Crystal	Space group	System	Theory	Remark	Result	experimental value
LaCuSe2	R-3m, rhombohedral	-	DFT-PBEsol	-	cell volume per atom 32.6 A^3/atom	LaCuSe2 (P21/c): volume 23.06 Å³/atom (diffraction)
BaSm2Ti3O10	Cmcm, orthorhombic	-	DFT-r2SCAN	-	single-crystal elastic constant C11 297 GPa; single-crystal elastic constant C12 112 GPa; single-crystal elastic constant C13 97.6 GPa; single-crystal elastic constant C22 170 GPa; single-crystal elastic constant C23 94.1 GPa; single-crystal elastic constant C33 307 GPa	-
(110) Nb2W2Mo surface	Fmm2, orthorhombic	t_film = 9.1 Å	AM05	-	DOS within ~0.2 eV of EF 0.826 states/eV per atom	-
Cs2ThBr5I	I4mm, tetragonal	uniaxially strained by -0.8% along [100]	PBE0	-	computed electronic band gap 5.59 eV	-
CoPt2NiSi2	R3m, rhombohedral	-0.75% biaxial strain parallel to (0001)	DFT-r2SCAN	-	lowest optical phonon frequency at Γ (imaginary shown as negative) 101.0 cm-1	-
Cu3O2	R-3m	-	DFT-r2SCAN	-	local magnetic moment on Cu 0.25 μ_B; local magnetic moment on O 0.10 μ_B	-
Sn3SbF9	Pbcm, orthorhombic	-	DFT-r2SCAN	-	rms displacement of F along the a axis at 298 K 0.207 Å; √⟨u_b²⟩ of F at 298 K 0.176 Å; rms vibrational amplitude of fluorine in the c direction at 298 K 0.188 Å	-
CuS in contact with Si(111)	-	-	DFT-r2SCAN	-	interface energy -0.47 J/m^2	-
(001) AgCd2GaTe4 surface	I-42m, tetragonal	terminated by a half layer of Cd over 2 Te, from the bulk band edges	DFT-HSE06	-	surface ionisation energy 5.34 eV	-
(01-15) Sm2Ga2Te surface	R-3m, rhombohedral	-	the study of adsorption in HSE06+D4 (starting from r²SCAN's structures)	-	HSE06+D4 adsorption energy of oxygen -1.46 eV; HSE06+D4 adsorption energy of sulfur -2.42 eV; HSE06-D4 adsorption energy of O relative to that of S 0.957 eV	-
ordered RbFeSn0.5Si2.5O8	P1, triclinic	-	r²SCAN+U	-	enthalpy of formation -2.58 eV per atom	-
Hf3Te2	I4/mmm, tetragonal	-	DFT-r2SCAN	-	DOS within ~0.4 eV of EF 0.517 states/eV per atom	-
Ni2Be	Pnma, orthorhombic	-	DFT-r2SCAN	-	modulus of rigidity 82 GPa; modulus of elasticity in tension 218 GPa	-
4H SiC(10-10) on Pm-3m RbHgF3(100)	-	-	r²SCAN+rVV10	-	ideal work of separation (W_sep) 3.20 J/m^2; shortest distance across the interface 1.61 Å; interfacial dipole -0.43 eV	-
Mo2P3	P-6m2	-	DFT-r2SCAN	metallic, and in good metals electrons carry most of the heat	electronic thermal conductivity LσT at 300 K (Wiedemann–Franz) 30 W/m-K; bulk/shear modulus ratio 1.73; longitudinal sound velocity 7.25 km/s; transverse wave speed cT 4.14 km/s; mean sound velocity vm 4.60 km/s; θD 548 K; amorphous limit of the lattice thermal conductivity 1.4 W/m-K	-
ordered Sr2Zn0.5Cd0.5As2	Cm, monoclinic	-	PBEsol0	-	computed minimum vertical band gap 1.782 eV	-
non-crystalline C:H (51 at.% C and 49 at.% H, 2.213 g/cm3)	-	-	r²SCAN+rVV10	a learned potential made the glass; the glass is under strong stress	constant-volume specific heat (harmonic approximation, 500 K) 1.69 J/g·K; constant-volume specific heat (harmonic approximation, 600 K) 1.99 J/g·K	-
CaTiO3(010)/cubic BN(110) heterostructure	-	-	r²SCAN+rVV10 with HSE06 band edges	-	valence band offset ΔEv (positive if lower in BN) -1.05 eV; conduction band offset ΔEc (positive if lower in BN) -2.92 eV	-
K3CeU2O9	P3m1	-	r²SCAN+U shifted to the HSE06 gap	-	direct-transition absorption onset at α = 1 × 10⁴ cm⁻¹ 4.24 eV; computed excess of the optical onset over the energy gap 1.42 eV; direct-transition absorption onset at α = 10 × 10⁴ cm⁻¹ 4.31 eV; α_direct at λ = 589 nm 0.00 per μm; ideal solar cell efficiency for a 0.5 μm thick absorber with direct absorption only 0.3 %	-
Rb2CeNd2Se6	C2/m, monoclinic	-	DFT-HSE06	4f levels left out	computed direct band gap 2.15 eV	-
Rb2NaGaF6	Fm-3m	at 300 K	DFT-r2SCAN	-	phonon frequency below which 50% of the heat is carried for a grain size of 100 nm 54 cm-1; phonon frequency below which 90% of the heat is carried for a grain size of 100 nm 125 cm-1	-
Mg3Sn5O8	Pm	neutral O vacancy (site 4 of 8), 32-atom cell, from the pure elements	r²SCAN+rVV10	-	defect formation enthalpy ΔHf 4.55 eV	-
ludwigite-type Ni2CoO2(BO3)	-	-	r²SCAN+U	-	density-of-states mass of conduction electrons 1.7 m_0; conduction band effective density of states Nc at 300 K 5.6e+19 cm^-3; spacing of the two lowest conduction bands in the spin channel of the CBM 0.02 eV; energy separation to the opposite-spin conduction band minimum 0.15 eV; hole mass 1.9 m_0; m*_DOS,h 1.2 m_0	-
Ba2AlF7	C2/c	-	DFT-r2SCAN	-	single-crystal elastic constant C11 104 GPa; single-crystal elastic constant C12 37.7 GPa; single-crystal elastic constant C13 30.2 GPa; single-crystal elastic constant C22 64.0 GPa; single-crystal elastic constant C23 54.3 GPa; single-crystal elastic constant C33 80.0 GPa	-
o-HfO2	Pca2_1, orthorhombic	O vacancy (VO), site at 0.13 0.43 0.36, multiplicity 4, Wyckoff letter a	DFT-HSE06	-	photoluminescence linewidth at 300 K for recombination of a valence-band hole with the defect in charge state +1 0.67 eV	-
RaYCuFeO5	P4mm	-	r²SCAN+U	-	in-plane (ab) electron effective mass 0.63 m_0	-
RhAuAl2	P4/mmm	-	DFT-r2SCAN	-	reflectance dip wavelength 610 nm; minimum reflectance of the dip 47 %	-
BaSr5Mg6	Cmmm, orthorhombic	-	DFT-r2SCAN	-	plasma frequency ωp 3.42 eV; root-mean-square Fermi velocity 4.32 ×10⁵ m/s; resistivity–mean free path product (ρλ) 20.4 ×10⁻¹⁶ Ω m²; lowest free-carrier plasma energy 3.12 eV; maximum plasma frequency 3.70 eV; figure of merit ρλ along the optimal transport axis 18.7 ×10⁻¹⁶ Ω m²	-
NaLi2TcO4	I-42m, tetragonal	-	DFT-r2SCAN	-	in-plane (ab) electron effective mass 6.9 m_0; effective mass of electrons along the crystallographic c axis 17 m_0	-
YOF	Pnma, orthorhombic	-	DFT-r2SCAN	-	dE_g/dP 30.7 meV/GPa; computed band gap volume deformation potential -3.95 eV; computed derivative of the smallest direct gap with respect to ln V -3.95 eV; bulk modulus of elasticity 129 GPa	-
ordered WSi0.5Ge0.5	Pmmm, orthorhombic	at the lattice parameters of Ti2SiGe	DFT-HSE06	-	lowest optical phonon frequency at Γ (imaginary shown as negative) -118.7 cm-1	-
Si	-	In-F pair (In_Si–F_i)	DFT-HSE06	-	pair binding energy for Fermi level at the valence band maximum (isolated defects minus complex) 0.64 eV; pair binding energy for Fermi level in the middle of the gap (isolated defects minus complex) 0.78 eV; pair binding energy for Fermi level at the conduction band minimum (isolated defects minus complex) 0.10 eV; pair binding energy for neutral defects (isolated defects minus complex) 1.79 eV	-